D022 Pt3V [I4/mmm, No. 139], uniaxial strain ε = +1.5% along [110] by SOGGA11 → magnetic moment per atom 0.0 Bohr magnetons per atom; vs experimental value: unstrained Pt3V (I4/mmm): saturation moment per atom 0.025 μB (4.2 K, high-field magnetization to 150 kOe)
orthorhombic Fe2YAsN [Cmcm, No. 63] by r2SCAN → magnitude of e²qQ/h at the As site 1.07 MHz, highest-frequency As NQR line 0.536 MHz, V_zz(N) 0.78 ×10²¹ V/m², EFG asymmetry parameter η at the N site 0.59, magnitude of e²qQ/h at the N site 0.385 MHz, highest-frequency N NQR line 0.346 MHz
P63/mmc Ti(10-10) on Fddd SrN6(001) by r2SCAN+rVV10 (remark: this method failed a lab check: work of separation) → work of separation 3.71 J/m2
orthorhombic magnesium metagermanate [Pbca, No. 61], Al_Ge, 8c site (0.19, 0.03, 0.84) by r2SCAN with HSE06 band edges → trap level E_t − E_v (-/0) 1.52 eV, trap depth E_c − E_t (-/0) 3.48 eV
tetragonal Ag5Zr3 [P4/mmm, No. 123] by r2SCAN → elastic constant C11 127 GPa, elastic constant C12 88.8 GPa, elastic constant C13 93.6 GPa, elastic constant C33 115 GPa, elastic constant C44 63.6 GPa, elastic constant C66 55.7 GPa
tetragonal MnCu2SbS4 [I-42m, No. 121] by PBEsol → ΔH_f -0.3 eV per atom
monoclinic PuCe2Rb3S6 [C2/m, No. 12] by HSE06 → calculated E_g (direct) 2.83 eV
BaPd4BiP2 [P4/mmm] by r2SCAN → free-carrier plasma frequency 4.44 eV, root-mean-square Fermi velocity 5.31 ×10⁵ m/s, ρ·λ 13.8 ×10⁻¹⁶ Ω m², lowest Drude plasma frequency 1.58 eV, highest plasma frequency ω_p in any direction 5.33 eV, ρ × λ (best axis) 9.71 ×10⁻¹⁶ Ω m²
rhombohedral Ti2Se3 [R-3c, No. 167], (0001) biaxial strain, ε = -0.5% by HSE06 → volume 21 A^3/atom
orthorhombic HgCs2Se2 [Pbam, No. 55], based on the r²SCAN-rVV10 crystal structure by HLE17 → calculated bandgap 2.5 eV; vs experimental value: optical gap 3.0 eV (at an unstated temperature, by diffuse reflectance, on a powder)
monoclinic Ni3Te2Se4 [C2/m, No. 12] by r2SCAN → magnetic moment per atom 0.0 Bohr magnetons per atom
rhombohedral CuLaF6 [R-3, No. 148] by r2SCAN → volume 14 A^3/atom
cubic CrTi3N4 [Pm-3m, No. 221] by BEEF-vdW → average DOS within approximately ±0.4 eV of the Fermi level 0.431 states/eV per atom, spin polarization near E_F -2.23 %, G_Hill 169.7 GPa, Young's modulus E in the Hill approximation 418.0 GPa, ω_max(Γ) of the simulation cell 551.5 1/cm, maximum local spin moment 2.360 μB
Lu2SiO5 [P21/c], electrons by r2SCAN+SOC → peak thermoelectric power factor per relaxation time at 300 K 2.8 ×10¹⁰ W/(m K² s), peak thermoelectric power factor per relaxation time at 600 K 7.5 ×10¹⁰ W/(m K² s), peak thermoelectric power factor per relaxation time at 900 K 13 ×10¹⁰ W/(m K² s)
La2Ir3AuSi4 [P-4m2] by r2SCAN → first-neighbor distance r(Ir–Si) 2.40 Å, first-neighbor distance r(Au–Si) 2.53 Å, first-neighbor distance r(La–Si) 3.21 Å
tetragonal ZrErSb [I4/mmm, No. 139], (101) face, top layer a half-occupied layer of Zr, then Er by r2SCAN → specific surface energy 1.5 J/m2
tetragonal RhMn2Ti3 [P4/mmm, No. 123] by r2SCAN → magnetic moment per atom 0.1 Bohr magnetons per atom
Sc6Ru5Zn [Immm] by r2SCAN → volume-specific absorption cross-section σ_abs/V of a small sphere in H₂O (400–700 nm) 16 μm²/μm³, volume-specific absorption cross-section σ_abs/V of a small sphere in H₂O (700–1350 nm) 6.6 μm²/μm³
orthorhombic Hf2YF11 [Ibam, No. 72] by r2SCAN → m_e*[010] 1.1 m₀, electron effective mass along [100] 1.4 m₀, m_e* along c 1.6 m₀
anatase (titania), applied [001]–[110] shear of +1.5% by HSE06 (remark: doubtful) → m_h* (harmonic average over directions) 1.414 m₀; vs experimental value: unstrained TiO2 (anatase, I41/amd): hole mass 0.8 m_e
monoclinic CuBiGe2O6 [C2/c, No. 15] by r2SCAN shifted to the HSE06 gap → long-wavelength refractive index 2.03, optical permittivity ε_opt 4.11, 589 nm refractive index 2.11, Δn(λ → ∞) 0.091, birefringence at a wavelength of 589 nm 0.132, energy at which direct absorption first reaches 1 per micrometre 2.73 eV
CoAl5 [P-3m1], (11-20) surface, 8.4 Å film by HSE06 → magnetic moment per atom 0.2 Bohr magnetons per atom
monoclinic Ga3Mo4Y2C3 [C2/c, No. 15] by r2SCAN → mean Bader effective charge Q_B of Y 1.64 e, mean Bader effective charge Q_B of Mo 0.83 e, mean Bader effective charge Q_B of Ga -0.63 e, mean Bader effective charge Q_B of C -1.57 e
tetragonal Nb4Ba4O11 [P4/mmm, No. 123] by r2SCAN+DMFT at 600 K, paramagnetic → m*/m_DFT from DMFT 1.20, largest DMFT instantaneous on-site magnetic moment (z component) 1.57 μB, maximum persistent local magnetic moment along one axis in the paramagnetic state (DMFT) 0.20 μB, calculated paramagnetic-phase band gap from dynamical mean-field theory 0.0 eV